Computed values

Crystal & Space group & System & Theory & Result & lab value \\
\hline
B2AsBi & P-4m2 & - & PET-OMAD-S (machine-learned potential) & min. optical phonon freq. at Γ (imag. as negative) 115.2 cm⁻¹; average linear thermal expansion coefficient at room temperature 4.733 ppm/°C; linear thermal expansivity normal to the c-axis at room temperature 6.680 ppm/°C; linear expansion coefficient α∥c at room temperature 0.839 ppm/°C; Grüneisen constant γ at room temperature 0.754; constant-pressure heat capacity at room temperature 76.24 J/(mol K) & - \\
cubic Mo & Pm-3n & - & DFT-PBEsol & min. optical phonon freq. at Γ (imag. as negative) 121.9 cm⁻¹; average linear thermal expansion coefficient at room temperature 4.904 ppm/°C; Grüneisen constant γ at room temperature 1.598; constant-pressure heat capacity at room temperature 23.93 J/(mol K); 298.15 K entropy 30.18 J/(mol K) & Mo (Im-3m): linear thermal expansion coefficient 5.1 10⁻⁶/K (298 to 373 K), Grüneisen parameter 1.45 (295 K, from tabulated expansion), standard entropy 6.83 cal/(mol K) (298 K, low-temperature calorimetry); Mo (bcc, Im-3m): heat capacity 24.1 J/(mol K) (293 K) \\
WC-type NbN & P-6m2 & at 5 GPa & DFT-PBEsol & min. optical phonon freq. at Γ (imag. as negative) 539.1 cm⁻¹; average linear thermal expansion coefficient at room temperature 3.841 ppm/°C; linear thermal expansivity normal to the c-axis at room temperature 4.037 ppm/°C; linear expansion coefficient α∥c at room temperature 3.449 ppm/°C; Grüneisen constant γ at room temperature 1.454; constant-pressure heat capacity at room temperature 36.12 J/(mol K) & NbN (cubic, Fm-3m) at ambient pressure: linear thermal expansion coefficient 10.1 10⁻⁶/K (293 to 1273 K); NbN (phase not stated) at ambient pressure: linear thermal expansion coefficient 10.1 10⁻⁶/K (293 to 543 K); NbN (θ) at ambient pressure: heat capacity 37.5 J/(mol K) (298.15 K) \\
tetragonal Ag₂AuIn & P4/mmm & - & DFT-r2SCAN & min. optical phonon freq. at Γ (imag. as negative) 66.24 cm⁻¹; average linear thermal expansion coefficient at room temperature 23.06 ppm/°C; Grüneisen constant γ at room temperature 3.125; constant-pressure heat capacity at room temperature 105.28 J/(mol K); 298.15 K entropy 193.28 J/(mol K) & - \\
cubic PdCuSc₂ & Fm-3m & - & DFT-r2SCAN & min. optical phonon freq. at Γ (imag. as negative) 77.60 cm⁻¹; average linear thermal expansion coefficient at room temperature 13.66 ppm/°C; Grüneisen constant γ at room temperature 1.901; constant-pressure heat capacity at room temperature 99.52 J/(mol K); 298.15 K entropy 154.76 J/(mol K) & - \\
tetragonal ordered CdS₀.₂Te₀.₈ & I-4m2 & - & DFT-r2SCAN & min. optical phonon freq. at Γ (imag. as negative) 30.34 cm⁻¹; average linear thermal expansion coefficient at room temperature 4.654 ppm/°C; Grüneisen constant γ at room temperature 0.503; constant-pressure heat capacity at room temperature 48.48 J/(mol K); 298.15 K entropy 92.62 J/(mol K) & - \\
cubic Cs₂KAlCl₆ & Fm-3m & - & DFT-PBEsol & min. optical phonon freq. at Γ (imag. as negative) 15.05 cm⁻¹; average linear thermal expansion coefficient at room temperature 40.71 ppm/°C; Grüneisen constant γ at room temperature 1.919; constant-pressure heat capacity at room temperature 253.0 J/(mol K); 298.15 K entropy 437.0 J/(mol K) & - \\
ZrTiN2 & Pmmn & - & DFT-r2SCAN & min. optical phonon freq. at Γ (imag. as negative) 154.4 cm⁻¹; average linear thermal expansion coefficient at room temperature 6.871 ppm/°C; Grüneisen constant γ at room temperature 1.857; constant-pressure heat capacity at room temperature 79.00 J/(mol K); 298.15 K entropy 71.76 J/(mol K) & - \\
ScPdSn & F-43m & - & DFT-PBEsol & min. optical phonon freq. at Γ (imag. as negative) 154.3 cm⁻¹; average linear thermal expansion coefficient at room temperature 10.16 ppm/°C; Grüneisen constant γ at room temperature 1.662; constant-pressure heat capacity at room temperature 74.49 J/(mol K); 298.15 K entropy 110.40 J/(mol K) & - \\
tetragonal PdCu₂Ag & P4/mmm & - & DFT-PBEsol & min. optical phonon freq. at Γ (imag. as negative) 115.0 cm⁻¹; constant-pressure heat capacity at room temperature 98.52 J/(mol K); 298.15 K entropy 142.44 J/(mol K) & - \\
cubic GaY₂Ag & Fm-3m & - & PET-OMAD-S (machine-learned potential) & min. optical phonon freq. at Γ (imag. as negative) 81.11 cm⁻¹; average linear thermal expansion coefficient at room temperature 15.47 ppm/°C; Grüneisen constant γ at room temperature 1.740; constant-pressure heat capacity at room temperature 99.68 J/(mol K); 298.15 K entropy 175.88 J/(mol K) & - \\
tetragonal ordered Ca₀.₂₅Sr₀.₇₅S & P4/mmm & - & PET-OMAD-S (machine-learned potential) & min. optical phonon freq. at Γ (imag. as negative) 61.11 cm⁻¹; average linear thermal expansion coefficient at room temperature 15.40 ppm/°C; linear thermal expansivity normal to the c-axis at room temperature 15.89 ppm/°C; linear expansion coefficient α∥c at room temperature 14.42 ppm/°C; Grüneisen constant γ at room temperature 1.614; constant-pressure heat capacity at room temperature 48.18 J/(mol K) & - \\
tetragonal WSi & P4/nmm & - & PET-OMAD-S (machine-learned potential) & min. optical phonon freq. at Γ (imag. as negative) 161.7 cm⁻¹; average linear thermal expansion coefficient at room temperature 6.744 ppm/°C; linear thermal expansivity normal to the c-axis at room temperature 7.031 ppm/°C; linear expansion coefficient α∥c at room temperature 6.170 ppm/°C; Grüneisen constant γ at room temperature 1.778; constant-pressure heat capacity at room temperature 44.80 J/(mol K) & - \\
tetragonal GaN & P4₂/mnm & - & DFT-PBEsol & min. optical phonon freq. at Γ (imag. as negative) 76.58 cm⁻¹; average linear thermal expansion coefficient at room temperature 3.742 ppm/°C; Grüneisen constant γ at room temperature 0.782; constant-pressure heat capacity at room temperature 35.90 J/(mol K); 298.15 K entropy 33.70 J/(mol K) & GaN (P63mc): heat capacity 35.16 J/(mol K) (300 K, handbook value), standard entropy 36.4 J/(mol K) (at 298 K, by low-temperature heat-capacity calorimetry); GaN (hexagonal, P63mc): linear thermal expansion coefficient 5.59 10⁻⁶/K \\
2H-CuGaO₂ & - & - & DFT-PBEsol & min. optical phonon freq. at Γ (imag. as negative) 54.28 cm⁻¹; average linear thermal expansion coefficient at room temperature 6.732 ppm/°C; linear thermal expansivity normal to the c-axis at room temperature 9.227 ppm/°C; linear expansion coefficient α∥c at room temperature 1.742 ppm/°C; Grüneisen constant γ at room temperature 1.079; constant-pressure heat capacity at room temperature 78.20 J/(mol K) & - \\
orthorhombic HfYB₄ & Pmmm & - & DFT-PBEsol & min. optical phonon freq. at Γ (imag. as negative) 183.0 cm⁻¹; average linear thermal expansion coefficient at room temperature 5.376 ppm/°C; Grüneisen constant γ at room temperature 1.313; constant-pressure heat capacity at room temperature 102.42 J/(mol K); 298.15 K entropy 86.34 J/(mol K) & - \\
cubic RuCuAl₂ & Fm-3m & - & DFT-r2SCAN & min. optical phonon freq. at Γ (imag. as negative) 161.3 cm⁻¹; average linear thermal expansion coefficient at room temperature 10.56 ppm/°C; Grüneisen constant γ at room temperature 1.966; constant-pressure heat capacity at room temperature 92.72 J/(mol K); 298.15 K entropy 111.20 J/(mol K) & - \\
cubic MgTiIrGa & F-43m & - & DFT-r2SCAN & min. optical phonon freq. at Γ (imag. as negative) 154.6 cm⁻¹; average linear thermal expansion coefficient at room temperature 9.992 ppm/°C; Grüneisen constant γ at room temperature 1.935; constant-pressure heat capacity at room temperature 92.24 J/(mol K); 298.15 K entropy 116.48 J/(mol K) & - \\
cubic Ba₂RhTaO₆ & Fm-3m & - & PET-OMAD-S (machine-learned potential) & min. optical phonon freq. at Γ (imag. as negative) 121.0 cm⁻¹; average linear thermal expansion coefficient at room temperature 7.796 ppm/°C; Grüneisen constant γ at room temperature 1.608; constant-pressure heat capacity at room temperature 203.5 J/(mol K); 298.15 K entropy 225.3 J/(mol K) & - \\
rutile MgF2 & P42/mnm & - & DFT-r2SCAN & min. optical phonon freq. at Γ (imag. as negative) 84.52 cm⁻¹; average linear thermal expansion coefficient at room temperature 8.800 ppm/°C; linear thermal expansivity normal to the c-axis at room temperature 7.482 ppm/°C; linear expansion coefficient α∥c at room temperature 11.44 ppm/°C; Grüneisen constant γ at room temperature 0.935; constant-pressure heat capacity at room temperature 60.18 J/(mol K) & linear thermal expansion coefficient 11 10⁻⁶/K (300 K), linear thermal expansion coefficient 9.4 10⁻⁶/K (single crystal, in the basal plane, 300 K), linear thermal expansion coefficient 13.7 10⁻⁶/K (along c, 283 K), Grüneisen parameter 1.02 (298 K), heat capacity 62.7 J/(mol K) \\
cubic CaLaAuCu & F-43m & - & DFT-r2SCAN & min. optical phonon freq. at Γ (imag. as negative) 47.87 cm⁻¹; average linear thermal expansion coefficient at room temperature 15.26 ppm/°C; Grüneisen constant γ at room temperature 1.599; constant-pressure heat capacity at room temperature 101.72 J/(mol K); 298.15 K entropy 193.24 J/(mol K) & - \\
monoclinic ordered AlP₀.₅As₀.₅ & P2₁/m & - & DFT-r2SCAN & min. optical phonon freq. at Γ (imag. as negative) 69.90 cm⁻¹; average linear thermal expansion coefficient at room temperature 4.289 ppm/°C; Grüneisen constant γ at room temperature 0.603; constant-pressure heat capacity at room temperature 43.00 J/(mol K); 298.15 K entropy 47.90 J/(mol K) & - \\
cubic NiTe₂ & Pa-3 & - & DFT-PBEsol & min. optical phonon freq. at Γ (imag. as negative) 74.22 cm⁻¹; constant-pressure heat capacity at room temperature 73.95 J/(mol K); 298.15 K entropy 116.16 J/(mol K) & NiTe2 (P-3m1): heat capacity 76.08 J/(mol K) (301.47 K), standard entropy 28.76 cal/(mol K) (298 K) \\
tetragonal ordered BeS₀.₅Se₀.₅ & I-42d & - & DFT-r2SCAN & min. optical phonon freq. at Γ (imag. as negative) 166.2 cm⁻¹; average linear thermal expansion coefficient at room temperature 6.399 ppm/°C; Grüneisen constant γ at room temperature 0.849; constant-pressure heat capacity at room temperature 38.22 J/(mol K); 298.15 K entropy 36.40 J/(mol K) & - \\